Computed values

Task: estimate the DFT-r2SCAN result for orthorhombic CaCuScTeS₂ (space group Cmcm, orthorhombic) (remark: has imaginary modes; without LO-TO splitting).
Answer: highest optical phonon frequency at Γ 317 cm^-1

Q: What does DFT-PBEsol give for monoclinic La₅YSb₆ (space group C2/m, monoclinic) (remark: without LO-TO splitting)?
A: The highest optical phonon frequency at Γ is 150 cm^-1.

Task: estimate the PET-MAD-S 1.6 (machine-learned potential) result for monoclinic Ba₂ZnNAs (space group P2₁/m, monoclinic) (remark: without LO-TO splitting).
Answer: highest optical phonon frequency at Γ 557 cm^-1

Q: What does DFT-PBEsol give for NaCd2InSe3S (space group Cm) (on the lattice of NaCd2GaSe3S) (remark: without LO-TO splitting)?
A: The highest optical phonon frequency at Γ is 325 cm^-1.

Q: What does r²SCAN+U give for trigonal InMoO₄ (space group P3̄m1, trigonal) (remark: without LO-TO splitting)?
A: The highest optical phonon frequency at Γ is 978 cm^-1.

Task: estimate the DFT-PBEsol result for tetragonal Zr₄AlSn (space group I422, tetragonal) (remark: without LO-TO splitting).
Answer: highest optical phonon frequency at Γ 340 cm^-1

Task: estimate the DFT-r2SCAN result for thortveitite-type Y₂Si₂O₇ (under biaxial strain of +1% in the (001) plane) (remark: without LO-TO splitting).
Answer: highest optical phonon frequency at Γ 1067 cm^-1

Q: What does PET-OMat-S (machine-learned potential) give for cubic Fe₃CuO (space group Pm3̄m, cubic) (remark: without LO-TO splitting)?
A: The highest optical phonon frequency at Γ is 454 cm^-1.

Task: estimate the DFT-PBEsol result for orthorhombic In₂Al₂NP₃ (space group Amm2, orthorhombic) (remark: without LO-TO splitting).
Answer: highest optical phonon frequency at Γ 588 cm^-1

Q: What does SevenNet-l3i5 (machine-learned potential) give for tetragonal Ta₃Nb₂Au (space group P4/mmm, tetragonal) (remark: doubtful: it relaxed to a cell whose proportions differ from the given one's by over 8%; without LO-TO splitting)?
A: The highest optical phonon frequency at Γ is 189 cm^-1.

Q: What does PET-OMAD-S (machine-learned potential) give for MgCdO2 (space group Pmmn) (remark: without LO-TO splitting)?
A: The highest optical phonon frequency at Γ is 495 cm^-1.

Task: estimate the DFT-r2SCAN result for monoclinic Ba₃F₈ (space group Cm, monoclinic) (remark: has imaginary modes; without LO-TO splitting).
Answer: highest optical phonon frequency at Γ 442 cm^-1

Task: estimate the Stillinger-Weber (force field) result for tetragonal HgTe (space group P4₂/mnm, tetragonal) (+1.5% biaxial strain parallel to (001), zero out-of-plane strain) (remark: without LO-TO splitting).
Answer: highest optical phonon frequency at Γ 196 cm^-1
In experiments on HgTe (zinc blende, F-43m), the highest zone-centre phonon is 116 cm⁻¹ (film, 1.5 K, resonant Raman scattering).

Task: estimate the DFT-PBEsol result for tetragonal ordered CdGe₀.₅Si₀.₅As₂ (space group I4̄, tetragonal) (external pressure of 3 GPa) (remark: without LO-TO splitting).
Answer: highest optical phonon frequency at Γ 393 cm^-1

Task: estimate the DFT-r2SCAN result for Al3BP3As (space group Pmm2) (+0.75% biaxial strain in the (001) plane) (remark: without LO-TO splitting).
Answer: highest optical phonon frequency at Γ 629 cm^-1

Task: estimate the PET-OMat-S (machine-learned potential) result for TiNb2CoCu6 (space group P4mm) (remark: without LO-TO splitting).
Answer: highest optical phonon frequency at Γ 269 cm^-1

Task: estimate the DFT-r2SCAN result for rhombohedral Ba₂AgCu (space group R3m, rhombohedral) (under biaxial strain of -2% in the (112̄0) plane) (remark: without LO-TO splitting).
Answer: highest optical phonon frequency at Γ 144 cm^-1

Task: estimate the DFT-PBEsol result for trigonal MgLaNi₂Sb₂ (space group P3̄m1, trigonal) (remark: without LO-TO splitting).
Answer: highest optical phonon frequency at Γ 257 cm^-1

Task: estimate the EAM (force field) result for tetragonal NiAu₈ (space group I4/mmm, tetragonal) (remark: without LO-TO splitting).
Answer: highest optical phonon frequency at Γ 142 cm^-1

Task: estimate the DFT-PBEsol result for orthorhombic ordered In₀.₈Ga₀.₂P₀.₆As₀.₄ (space group Imm2, orthorhombic) (remark: without LO-TO splitting).
Answer: highest optical phonon frequency at Γ 327 cm^-1

Task: estimate the r²SCAN+U, harmonic result for delafossite CuCrO₂ (remark: without LO-TO splitting).
Answer: highest optical phonon frequency at Γ 703 cm^-1
When it is measured, the highest zone-centre phonon is 703 cm⁻¹ (3-layer polytype, powder, Raman).

Q: What does r²SCAN+rVV10 give for tetragonal ordered Hg₀.₇₅Cd₀.₂₅S (space group I4̄2m, tetragonal) (remark: without LO-TO splitting)?
A: The highest optical phonon frequency at Γ is 285 cm^-1.

Q: What does r²SCAN+U give for Mn4SnH2Si4B2O18 (space group P-1) (remark: without LO-TO splitting)?
A: The highest optical phonon frequency at Γ is 3492 cm^-1.

Task: estimate the BEEF-vdW result for rhombohedral ordered Rb₀.₈K₀.₂H (space group R3̄m, rhombohedral) (remark: without LO-TO splitting).
Answer: highest optical phonon frequency at Γ 726 cm^-1

Task: estimate the PET-OMat-S (machine-learned potential) result for Y3Au2Ga (space group P4/mmm) (remark: without LO-TO splitting).
Answer: highest optical phonon frequency at Γ 153 cm^-1

Task: estimate the SevenNet-0 (machine-learned potential) result for tetragonal Mo₂CoNi (space group I4/mmm, tetragonal) (remark: without LO-TO splitting).
Answer: highest optical phonon frequency at Γ 217 cm^-1

Q: What does MACE-MPA-0 (machine-learned potential) give for tetragonal Na₃Pd (space group I4/mmm, tetragonal) (remark: without LO-TO splitting)?
A: The highest optical phonon frequency at Γ is 167 cm^-1.

Q: What does DFT-r2SCAN give for rhombohedral Nb₃Sb(PO₄)₆ (space group R3, rhombohedral) (remark: without LO-TO splitting)?
A: The highest optical phonon frequency at Γ is 1234 cm^-1.

Q: What does DFT-r2SCAN give for triclinic Sr₃Ga₄O₉ (space group P1̄, triclinic) (remark: without LO-TO splitting)?
A: The highest optical phonon frequency at Γ is 755 cm^-1.

Task: estimate the r²SCAN+U result for CaZnVF6 (space group P-31c) (remark: without LO-TO splitting).
Answer: highest optical phonon frequency at Γ 489 cm^-1

Q: What does DFT-PBEsol give for tetragonal La₂SnO₂ (space group I4/mmm, tetragonal) (remark: without LO-TO splitting)?
A: The highest optical phonon frequency at Γ is 450 cm^-1.

Q: What does DFT-PBEsol give for TaHg3 (space group P-6m2) (remark: without LO-TO splitting)?
A: The highest optical phonon frequency at Γ is 156 cm^-1.